First-principles data

r²SCAN run on BaPt2Ge2 (space group #12) finished: optical reflectivity R at 450 nm = 40 %, optical reflectivity R at 550 nm = 49 %, optical reflectivity R at 633 nm = 47 %, optical reflectivity R at 650 nm = 47 %
r²SCAN run on ScNiIrAl (space group F-43m) finished: intraband plasma frequency = 5.42 eV, √⟨v_F²⟩ = 5.20 ×10⁵ m/s, ρ0 × λ = 9.32 ×10⁻¹⁶ Ω m², current spin polarization = 15 %
the study of adsorption in HSE06+D4 (starting from r2SCAN's structures) run on Nb2InC MAX phase, (0001) surface finished: O adsorption energy (HSE06+D4) = -2.83 eV
r²SCAN run on Ac2AgOsO8 (space group #2) finished: Im ε_inter at ħω = 3 eV = 7.0, Im ε_inter at ħω = 5 eV = 1.1
HSE run on Al-O-N glass (42.9 at.% O and 14.3 at.% N, balance Al), N interstitial (N_i), averaged over sites (remark: this method failed its lab check in oxides; a learned potential made the glass) finished: effective U for charge state 0 = 0.64 eV, effective U for charge state -1 = 1.01 eV, effective U for charge state -2 = -0.62 eV
r2SCANh run on BaYAgSe3 (space group #63) finished: static dielectric constant = 15.3
r2SCAN with HSE06 band edges run on MgZn2O3 (space group #44), O interstitial (O_i) (remark: further charges may be stable) finished: (0/-) charge transition level above the VBM = 2.73 eV, (0/-) charge transition level below the CBM = 0.48 eV
r2SCAN + spin-orbit coupling run on NiIr6Ga5 (space group #71) finished: magnetic anisotropy constant K = 0.70 MJ/m³, spin magnetisation = 0.11 T
r2SCAN+U run on RbFeMo2O8 (space group #164) finished: net magnetization = 0.00 μ_B/atom
r2SCAN+rVV10 run on Tl5Se2I (space group #140) finished: effective mass of electrons = 0.33 m0
r²SCAN run on VMnGa (space group #194) finished: V magnetic moment = -1.69 μ_B, Mn magnetic moment = 3.46 μ_B
r²SCAN run on La5Ir2Ge5 (space group #12) finished: N(EF) = 0.51 per eV per atom
r²SCAN run on Mo0.25Ta0.75 (space group #229), disordered solid solution finished: ⟨dNN(Ta–Ta)⟩ = 2.85 Å, average nearest-neighbor distance d(Ta–Mo) = 2.80 Å, ⟨dNN(Mo–Mo)⟩ = 2.79 Å
r²SCAN run on PaSiO4F (space group #12) finished: Pa 6d electron count per atom (filled states) = 1.5, Pa 6d-band center vs. VBM (occupied states) = -3.66 eV, Pa 5f electron count per atom (filled states) = 1.4, Pa 5f-band center vs. VBM (occupied states) = -2.38 eV, Si 3p electron count per atom (filled states) = 0.8, Si 3p-band center vs. VBM (occupied states) = -3.89 eV
r²SCAN run on Ca2ZnGe (space group P21/m) finished: mean Ca Bader volume = 15.7 Å³, mean Zn Bader volume = 30.2 Å³, mean Ge Bader volume = 38.3 Å³
r2SCAN with HSE06 band edges run on MgSeO4 (space group #63), Mg interstitial (Mg_i), chemical potential limit: equilibrium with host decomposition phases (remark: further charges may be stable) finished: defect formation enthalpy with the Fermi energy at midgap = 2.21 eV
r2SCAN with HSE06's shift run on amorphous Al74Si19B7 oxynitride with 44% N (remark: a learned potential made the glass) finished: computed Tauc optical gap = 4.893 eV, refractive index at 633 nm = 1.838
r²SCAN run on Rb3AmV2O8 (space group P-3m1) finished: V/N = 18.1 Å^3/atom
r²SCAN run on ScMoB4 (space group #71) finished: CIELAB lightness L* = 77, a* coordinate in CIELAB color space = -3, CIELAB b* = 6, C* value in CIELAB color space = 6
r²SCAN run on SrRu2Al9 (space group P6/mmm) finished: unscreened intraband plasma energy = 3.77 eV, minimum unscreened ħω_p over polarizations = 3.36 eV, lowest bulk plasmon energy = 15.43 eV, αs (opaque sample) = 48 %, T_vis of a 10 nm film = 19 %, spectral width of the indefinite-permittivity range = 0.00 eV
r²SCAN run on CuGa3P2Se2 (space group #115) finished: maximum squared thickness-shear coupling factor = 0.1 %, maximum e31,f = 0.07 C/m2, energy-harvesting figure of merit FOM_max = 0 GPa
r²SCAN run on Hf4CoNiAs2 (space group Pm) finished: EFG tensor eigenvalue Vzz for Co = -4.20 ×10²¹ V/m², (Vxx − Vyy)/Vzz at the Co site = 0.35, unsigned quadrupole coupling constant (QCC) of Co = 42.7 MHz, position of the highest-frequency peak in the cobalt NQR spectrum = 9.03 MHz, EFG tensor eigenvalue Vzz for Ni = -3.83 ×10²¹ V/m², (Vxx − Vyy)/Vzz at the Ni site = 0.68
HSE run on NbO2F (space group #38) finished: computed smallest direct band-gap energy Eg,dir = 3.57 eV, computed band gap including spin-orbit coupling = 3.16 eV [measured: NbO2F (alloy, Pm-3m): band gap = 3.29 eV (UV-vis diffuse reflectance)]
GGA-PBEsol run on Sn4PbSeTe4 (space group #160) (remark: doubtful: differences from other cells or methods may come from unequal k-meshes, smearings or other settings) finished: minimum optical phonon frequency ω_min at the Γ point (imaginary modes negative) = 33.42 1/cm